Simulation summary

ErCu4Ge2 [P42/mnm] | r2SCAN, harmonic | vibrational contribution to the entropy at 298 K using the r²SCAN functional: 251.3 J/(mol K) | r2SCAN frequency of the highest-lying Γ phonon before the LO-TO correction: 250 1/cm | phonon ω_min (r2SCAN, negative if imaginary, else 0): 0 1/cm | r2SCAN wavenumber of the lowest Γ-point optical phonon (negative when imaginary): 67 1/cm | mode-averaged phonon frequency ω_avg from the r2SCAN meta-GGA: 149 1/cm | zero-point energy (ZPE) calculated with r2SCAN: 27.6 meV per atom
lithium aluminium hydride (LiAlH4) [Cmmm] | harmonic phonons in HSE06 (as a correction to r2SCAN's) | upper edge divided by lower edge of the lowest-frequency gap in the HSE06 phonon spectrum (set to 1 without a gap): 1.02 | HSE06 zero-point energy: 153.0 meV per atom | vibrational entropy at 298 K (HSE06): 57.0 J/(mol K) | lattice heat capacity at 298 K from HSE06 harmonic phonons: 64.8 J/(mol K); vs experiment: LiAlH4 (P21/c): standard entropy = 78.72 J/(mol K) (298.15 K, evaluated compilation), heat capacity = 83.2 J/(mol K) (single crystal, 298 K)
HfTiZr6 [Cmmm], in the HfTiNb6 lattice | PBEsol+DMFT | Sommerfeld coefficient γ: 21.408 mJ/(mol K²)
Sc3RhO6 [R-3] | r²SCAN | CV,m at 50 K: 14 J/(mol K) | CV,m at 100 K: 58 J/(mol K) | CV,m at 200 K: 142 J/(mol K) | CV,m at 298 K: 187 J/(mol K) | CV,m at 600 K: 231 J/(mol K) | CV,m at 1000 K: 242 J/(mol K)
LaCo2B2N [I4/mmm] | r²SCAN | energy above the hull (EAH): 73 meV per atom | cohesive energy: 5.78 eV/atom | DOS(EF): 0.19 per eV per atom | bare Sommerfeld coefficient: 2.76 mJ/(mol K²) | mass density: 7.34 g/cm³
Nb2Mn3Ge [R-3m] | PBEsol+DMFT | Sommerfeld coefficient γ: 82.44 mJ/(mol K²)
Mg12IrIn6 [R-3] | r²SCAN | energy above the hull (EAH): 71 meV per atom | cohesive energy: 2.33 eV/atom | DOS(EF): 0.31 per eV per atom | bare Sommerfeld coefficient: 14.1 mJ/(mol K²) | mass density: 4.70 g/cm³ | formation energy per atom including spin-orbit coupling: -0.111 eV/atom
Cd2Br3F [C2/m] | r2SCAN+rVV10 | lattice vibrational entropy at 50 K: 48.0 J/(mol K) | lattice vibrational entropy at 100 K: 109.8 J/(mol K) | lattice vibrational entropy at 200 K: 196.2 J/(mol K) | lattice vibrational entropy at 298 K: 252.6 J/(mol K) | lattice vibrational entropy at 600 K: 354.6 J/(mol K) | lattice vibrational entropy at 1000 K: 430.8 J/(mol K)
Ag2MgSnSe4 [I-42m] | r2SCAN+rVV10 | CV,m at 50 K: 85.6 J/(mol K) | CV,m at 100 K: 141.6 J/(mol K) | CV,m at 200 K: 180.0 J/(mol K) | CV,m at 298 K: 190.4 J/(mol K) | CV,m at 600 K: 196.8 J/(mol K) | CV,m at 1000 K: 198.4 J/(mol K)
CaY2GaO [P4/mmm] | r²SCAN | energy above the hull (EAH): 78 meV per atom | cohesive energy: 4.74 eV/atom | DOS(EF): 0.37 per eV per atom | bare Sommerfeld coefficient: 4.40 mJ/(mol K²) | mass density: 4.86 g/cm³
Zr2SiSb3 [P-4m2] | r²SCAN | energy above the hull (EAH): 13 meV per atom | cohesive energy: 4.58 eV/atom | DOS(EF): 0.27 per eV per atom | bare Sommerfeld coefficient: 3.78 mJ/(mol K²) | mass density: 7.18 g/cm³ | formation energy per atom including spin-orbit coupling: -0.634 eV/atom
TiV5Cr6 [Immm] | r²SCAN | energy above the hull (EAH): 44 meV per atom | cohesive energy: 4.04 eV/atom | DOS(EF): 0.99 per eV per atom | bare Sommerfeld coefficient: 28.0 mJ/(mol K²) | mass density: 6.43 g/cm³
cesium hexafluorocobaltate(IV) (Cs2CoF6) [Fm-3m] | r2SCAN+U | lattice vibrational entropy at 50 K: 50.4 J/(mol K) | lattice vibrational entropy at 100 K: 113.4 J/(mol K) | lattice vibrational entropy at 200 K: 208.8 J/(mol K) | lattice vibrational entropy at 298 K: 279.9 J/(mol K) | lattice vibrational entropy at 600 K: 422.1 J/(mol K) | lattice vibrational entropy at 1000 K: 533.7 J/(mol K)
amorphous Si9Ge7Te62Se22 | r2SCAN+rVV10 (remark: a learned potential made the glass) | S_vib at T = 300 K: 5.52 k_B per atom | vibrational zero-point energy: 23.8 meV per atom
VCrC [P-31m] | PBEsol+DMFT | Sommerfeld coefficient γ: 7.029 mJ/(mol K²)
Al0.8B0.2O1.02N0.32 glass | r2SCAN+rVV10 (remark: a learned potential made the glass) | S_vib at T = 300 K: 1.48 k_B per atom | vibrational zero-point energy: 101 meV per atom